Calculated properties

r²SCAN predicts that PtMg<sub>2</sub> (space group I4/mcm, No. 140) has an energy above hull of 0.0 meV/atom, a cohesive energy of 3.77 eV/atom, a states at Fermi level of 0.23 per eV per atom, an unenhanced Sommerfeld coefficient of 1.65 mJ/(mol K²), a density of 7.21 g/cm³ and a formation energy with spin-orbit coupling of -0.718 eV/atom. As measured, PtMg2 (I4/mcm) has a formation enthalpy of -195.6 kJ/mol (powder, 298 K, solution calorimetry in tin).
r²SCAN predicts that BiPd<sub>6</sub>Ca<sub>2</sub> (space group C2/m, No. 12) has an energy above hull of 46 meV/atom, a cohesive energy of 3.97 eV/atom, a states at Fermi level of 0.48 per eV per atom, an unenhanced Sommerfeld coefficient of 10.08 mJ/(mol K²), a density of 8.69 g/cm³ and a formation energy with spin-orbit coupling of -0.504 eV/atom.
r²SCAN predicts that SnCu<sub>4</sub>Ti (space group F-43m, No. 216) has an energy above hull of 89 meV/atom, a cohesive energy of 3.95 eV/atom, a states at Fermi level of 0.39 per eV per atom, an unenhanced Sommerfeld coefficient of 5.52 mJ/(mol K²), a density of 8.30 g/cm³ and a formation energy with spin-orbit coupling of -0.032 eV/atom.
r²SCAN gives La5Pd6 (space group Cmmm) an energy above hull of 18 meV/atom, a cohesive energy of 4.86 eV/atom, a states at Fermi level of 0.69 per eV per atom, an unenhanced Sommerfeld coefficient of 17.8 mJ/(mol K²) and a density of 8.08 g/cm³.